{"formula": "W2Mo2NbCrC6", "sg": "Cm", "case": "-3.6% biaxial strain in the (001) plane", "xc": "r²SCAN", "atomic volume [Å3/atom]": 9.8}
{"formula": "Cs2Te5", "sg": "Cmcm", "xc": "r2SCAN+rVV10", "K0 [GPa]": 17}
{"formula": "NiPd2Pt5", "sg": "I4/mmm", "xc": "r2SCAN with spin–orbit coupling", "spin magnetization μ₀M [T]": 0.24}
{"formula": "B1 zinc(II) oxide", "case": "-1% uniaxial strain along [111]", "measured": "unstrained ZnO (P63mc): band gap 3.24 eV (powder, diffuse reflectance)", "xc": "HISS", "calculated min. direct gap [eV]": 5.085}
{"formula": "Ca3Ga2N4", "sg": "C2/c", "case": "Tb_{Ca}, site 4e at 0 0.1 0.25, in the growth that favours it most", "xc": "r2SCAN with HSE06 band edges", "ΔHf (EF = E_VBM + Eg/2) [eV]": 0.83}
{"formula": "RhAsP", "sg": "P2_1/c", "xc": "r2SCAN shifted to the HSE06 gap", "b-axis refractive index at 589 nm": 4.59, "n (λ = 589 nm, E at 17° to a)": 4.57, "refractive index at 40° from [001] at a wavelength of 589 nm": 5.04}
{"formula": "bulk 2H-tungsten disulphide", "case": "diffusion of interstitial iron, q = +1, unpaired electrons: 3", "xc": "r²SCAN", "remark": "this method missed its lab check", "hopping barrier within the (0 0 1) plane [eV]": 0.49}
{"formula": "4H-SiC channel with an a-P2Zr2O9 dielectric", "xc": "dielectric-dependent PBE0", "remark": "a learned potential made the glass", "calculated band gap of the dielectric [eV]": 7.613}
{"formula": "La4Te7", "sg": "P-42m", "xc": "r2SCAN+rVV10", "main component Vzz of the EFG tensor at La [×10²¹ V/m²]": 5.64, "La quadrupolar asymmetry parameter ηQ": 0.22, "magnitude of the La quadrupole coupling constant [MHz]": 28.1, "frequency of the uppermost La NQR line [MHz]": 5.99}
{"formula": "GeNF", "sg": "Cmc2_1", "xc": "r2SCAN+rVV10", "main component Vzz of the EFG tensor at Ge [×10²¹ V/m²]": 5.92, "Ge quadrupolar asymmetry parameter ηQ": 0.51, "magnitude of the Ge quadrupole coupling constant [MHz]": 28.1, "frequency of the uppermost Ge NQR line [MHz]": 4.58, "main component Vzz of the EFG tensor at N [×10²¹ V/m²]": -9.20, "N quadrupolar asymmetry parameter ηQ": 0.01}
{"formula": "BiAsTe3", "sg": "R3m", "case": "(01-18) facet", "xc": "r2SCAN+rVV10", "surface energy γ [J/m2]": 0.33}
{"formula": "MgPd7As2Te2", "sg": "I4/mmm", "xc": "r²SCAN", "atomic volume [Å3/atom]": 19.0}
{"formula": "La3SnN2", "sg": "Pmmn", "xc": "r2SCAN+rVV10", "remark": "metallic, and in good metals electrons carry most of the heat", "Pugh's ratio B/G": 2.02, "longitudinal sound velocity vL [km/s]": 3.89, "speed of sound (transverse waves) [km/s]": 2.13, "average sound speed v_avg [km/s]": 2.37, "Debye temperature θD [K]": 242, "κ_min [W/mK]": 0.53}
{"formula": "WAu5", "sg": "R32", "xc": "r²SCAN", "formation enthalpy [eV/atom]": 0.41}
{"formula": "ordered Hg0.5Zn0.5S", "sg": "R3m", "xc": "AMSET without the carriers' screening of phonons (r2SCAN's bands fitted to HSE06's, with spin-orbit coupling)", "AMSET electron drift mobility at T = 900 K [cm²/(V s)]": 54, "AMSET power factor at 900 K and optimal electron doping [μW/(cm K²)]": 3.8, "AMSET-predicted Seebeck coefficient α at 900 K for 10¹⁹ cm⁻³ electron doping [μV K⁻¹]": -207, "ZT at optimal n-type doping (T = 900 K, assumed κL)": 0.27, "electron drift mobility along the second-best axis at T = 900 K from AMSET [cm²/(V s)]": 54, "1/τ_POP (electrons, pure crystal, 900 K) [per ps]": 178.3}
{"formula": "CuAl5", "sg": "I4/mcm", "xc": "r²SCAN", "bulk resistivity at room temperature [uOhm cm]": 11.6}
{"formula": "Cs4PoO4", "sg": "P-1", "xc": "r2SCAN+rVV10", "effective mass of electrons [m0]": 4.00}
{"formula": "LaYPd2Ga2", "sg": "P-3m1", "xc": "HSE06", "remark": "doubtful: it includes the strain energy of another functional's geometry", "formation enthalpy [eV/atom]": -0.97}
{"formula": "Li8N2Te", "sg": "I41md", "case": "C on N's site", "xc": "r2SCAN with HSE06 band edges", "emission bandwidth at room temperature for hole capture by a center of charge -1 [eV]": 0.49}
{"formula": "AgCd2GaSe4", "sg": "I-42m", "xc": "HSE06 with spin–orbit coupling", "undoped conductivity σ along lattice vector a divided by scattering time τ at 900 K [×10¹⁸ per Ω m s]": 0.00094, "undoped electrical conductivity over relaxation time along the c axis at 900 K [×10¹⁸ per Ω m s]": 0.00098}
{"formula": "Sc3HfCu2", "sg": "P4/mmm", "xc": "PBEsol", "atomic volume [Å3/atom]": 18.4}
{"formula": "Zn16Se15Br", "sg": "Cm", "case": "(041) facet", "xc": "PBEsol", "surface energy γ [J/m2]": 0.31}
{"formula": "suredaite (PbSnS3)", "case": "(010) facet, 7.8 Å film", "xc": "HISS", "surface ionization potential [eV]": 6.95}
{"formula": "orthorhombic Cu3Ge (100) deposited on trigonal PbSb2O6 (11-20)", "xc": "r2SCAN+rVV10", "remark": "this method failed a lab check: work of separation", "ideal work of separation (W_sep) [J/m2]": 1.33}
{"formula": "Sr2AlVO5", "sg": "Ima2", "xc": "r2SCAN+U", "C44 [GPa]": 75.3, "C55 [GPa]": 66.8, "C66 [GPa]": 74.7}
{"formula": "CsBaAu3H6", "sg": "R3", "xc": "r²SCAN", "distance to the convex hull [meV atom⁻¹]": 48, "cohesive energy Ec [eV/atom]": 2.75, "mass per unit volume [g/cm^3]": 5.70, "DFT+SOC formation energy [eV/atom]": -0.299}
{"formula": "Fe(110) on HfO2(100) (polar orthorhombic hafnia structure)", "xc": "r2SCAN+rVV10", "remark": "this method failed a lab check: a work of adhesion's change between two substrates", "separation work [J/m2]": 1.87, "Wad (capped at 2γ_metal) [J/m2]": 1.87, "equilibrium wetting angle θeq [deg]": 110}
{"formula": "Cs8OCl3F3", "sg": "R-3m", "xc": "r2SCAN+rVV10", "n(F 2p) per atom summed over filled states": 5.9, "occupied F 2p band centre relative to the VBM [eV]": -3.64}
{"formula": "RbIrS2", "sg": "R-3m", "case": "neutral V_{Ir}", "xc": "r²SCAN", "net magnetic moment of the vacancy supercell relative to the pristine supercell [μ_B]": 1}
{"formula": "ordered Ba0.5Sr0.5V2N4", "sg": "P-31m", "case": "at 300 K", "xc": "r²SCAN", "phonon frequency below which 50% of the heat is carried for a grain size of 100 nm [cm-1]": 79, "phonon frequency below which 90% of the heat is carried for a grain size of 100 nm [cm-1]": 321}
{"formula": "Au (111)–ZrS3 monolayer interface", "xc": "r2SCAN+rVV10 with HSE06 band edges", "remark": "this method failed a lab check: a barrier's change between two contacts, against spectra", "n-type Schottky barrier height [eV]": 0.172, "p-type Schottky barrier height [eV]": 1.852}
{"formula": "BaGaN", "sg": "Pmma", "xc": "r2SCAN+rVV10", "plasma frequency [eV]": 1.43, "square root of the mean-square Fermi velocity [×10⁵ m/s]": 3.27, "ρλ [×10⁻¹⁶ Ω m²]": 93.7, "minimum unscreened plasma frequency [eV]": 1.22, "Drude plasma energy (maximum over directions) [eV]": 1.67, "electrical resistivity times electron mean free path (ρ·λ) for transport along the best axis [×10⁻¹⁶ Ω m²]": 71.1}